Simulation summary

Compound, Space group, System, observed, Theory, Remark, Result
I4/mmm ZrAl3(001) on Pm-3m LuPd(110), -, -, -, r2SCAN+rVV10, -, work of separation 2.60 J/m²; shortest distance across 2.55 Å; contact potential 0.70 eV
Li4NO7Ti4, "Pmm2, No. 25", -, -, r2SCAN, -, volume 9 Å³ per atom
TlHgO, C2/m, -, -, HSE06+D3, -, lattice thermal conductivity along a at 300 K by the Boltzmann equation in HSE06 2.91 W/(m K); lattice thermal conductivity along b at 300 K by the Boltzmann equation in HSE06 1.60 W/(m K); lattice thermal conductivity along c at 300 K by the Boltzmann equation in HSE06 2.07 W/(m K); share of the heat-carrying phonons' scattering that is by four-phonon collisions at 300 K by the Boltzmann equation in HSE06 12.0 %; lattice thermal conductivity in its best direction at 300 K by the Boltzmann equation in HSE06 4.16 W/(m K); free path beyond which half of the heat is carried at 300 K by the Boltzmann equation in HSE06 12.1 nm
Li2Mg2Si4O11, P-1, -, -, r2SCAN, -, gap slope with pressure 37.2 meV/GPa; computed gap slope with log volume -2.96 eV; computed least direct gap slope with log volume -3.06 eV; hydrostatic bulk modulus 79.5 GPa
P2Rb2S6, "Immm, No. 71", at a temperature of 300 K, -, r2SCAN+rVV10, -, median speed (heat carriers along the best direction) 2.0 km/s; median lifetime (heat carriers along the best direction) 3.3 ps
IrSb, "P6_3/mmc, No. 194", -, -, r2SCAN, -, states at Fermi level with spin-orbit coupling 0.47 per eV per atom
GeSeSn, "P4/nmm, No. 129", -, -, SCAN, -, density of states within about 0.2 eV of the Fermi level 0.303 states/eV per atom
Na3Mg2SbS6, C2/m, -, -, r2SCAN, -, energy of formation -1.2 eV per atom
Pd9Sb2Ti, "P4/mmm, No. 123", -, -, r2SCAN, -, states at the Fermi level 0.60 per eV per atom
N7Th2U2, "Fd-3m, No. 227", -, -, r2SCAN, -, "electrons per atom (filled shells, U 5f) 2.7; band centre from the Fermi level (filled shells, U 5f) -1.49 eV; electrons per atom (filled shells, N 2p) 3.7; band centre from the Fermi level (filled shells, N 2p) -2.05 eV"
AsCa4ClS2, "I4/mmm, No. 139", -, -, r2SCAN, -, volume 24 Å³ per atom
Bi3Mn2O7, "Cm, No. 8", -, -, r2SCAN+U, -, energy above hull 61 meV/atom; density 8.25 g/cm³; formation energy with spin-orbit coupling -1.459 eV/atom
Cd4Hg2STe5, "P3m1, No. 156", (0001) in-plane biaxial strain of +1%, -, HSE06, -, computed band gap 0.4 eV
CeY3N4, Cmmm, -, -, r2SCAN, -, plasma frequency 2.32 eV; rms Fermi velocity 2.69 ×10⁵ m/s; resistivity times mean free path 34.6 ×10⁻¹⁶ Ω m²; lowest plasma frequency 2.22 eV; highest plasma frequency 2.50 eV; resistivity times mean free path along best axis 28.5 ×10⁻¹⁶ Ω m²
2H-MoSe2, P63/mmc, at 600 K, -, r2SCAN+rVV10, -, frequency below which heat is carried (50%) 62 cm-1; frequency below which heat is carried (90%) 127 cm-1
half-Heusler AsCoTi, "F-43m, No. 216", at a temperature of 600 K, -, r2SCAN, -, cubic forces at classical thermal displacements percent of harmonic 17; four phonon percent of heat carrying phonons scattering 11; tunnelling percent of conductivity 1
ZnInGaTe2Se2, P1, -, -, r2SCAN, signs depend on the cell's orientation, second-harmonic coefficient (d33) -3.13 pm/V; second-harmonic coefficient (d31) -3.00 pm/V; second-harmonic coefficient (d13) -1.14 pm/V; second-harmonic coefficient (d32) 0.72 pm/V
Cu6IO8Sc, "Fm-3m, No. 225", -, -, HSE06, -, computed gap of one spin 2.69 eV
4Hc-Se2Ta, "P6_3mc, No. 186", -, Se2Ta (phase not stated): bulk modulus 44 GPa, r2SCAN+rVV10, -, log moment slope with log volume 0.66; hydrostatic bulk modulus 35.5 GPa
Be3Ga8GeSi2B2As16, P-4, -, -, HSEsol, -, volume 20 Å³ per atom
La4N2PTe2, "C2/m, No. 12", -, -, r2SCAN+rVV10 shifted to the HSE06 gap, -, computed onset above band gap 0.08 eV; onset of direct absorption at 10 per μm 0.92 eV; direct absorption at 589 nm 16 per μm; efficiency of an ideal solar cell 0.5 μm thick by direct absorption 23.5 %
AsNaTe2Zr2, "R-3m, No. 166", -, -, PBEsol + spin-orbit coupling, -, resistivity at 300 K (a) 58 μΩ cm; resistivity at 300 K (c) 550 μΩ cm
Ag3AuSeS, I213, "Ag on Au's site, in the growth that favours it most", -, r2SCAN with HSE06 band edges, -, formation energy with Fermi level at valence band top (charge 0) 0.04 eV
Cr3Ga, "P4/mmm, No. 123", -, -, r2SCAN, -, net moment 0.7 μB per atom
MnThSe3, Cmcm, -, -, r2SCAN, -, quadrupole coupling size (Th) 1302 MHz; highest NQR line (Th) 373 MHz
AlAs, -, "Cr interstitial migration, +1 charge state, unpaired electrons: 5", -, HSE06, -, migration barrier (in all three dimensions) 0.71 eV
Al2AsCuS2, "I-4m2, No. 119", lattice parameters set to CuAl2AsSe2 values, -, DD-r2SCANH, -, computed band gap 2.0 eV
Cu2InSr6, "Immm, No. 71", -, -, r2SCAN, -, energy of formation -0.1 eV per atom
tetragonal BiIO, -, -, "a = 3.999, c = 9.167 Å (powder XRD)", PBE, -, lattice constant a 4.033 Å; lattice constant c 10.438 Å
AlMo, "Cm, No. 8", -, -, BEEF-vdW, -, density of states within about 0.2 eV of the Fermi level 0.710 states/eV per atom
N3Ti5Zn2, "R-3m, No. 166", -, -, r2SCAN, -, phonon-limited resistivity at 300 K along the best direction 40.09 μΩ cm
SrCaCuGe3, Fmmm, -, -, r2SCAN, -, reflectance (450 nm) 47 %; reflectance (550 nm) 45 %; reflectance (633 nm) 43 %; reflectance (650 nm) 42 %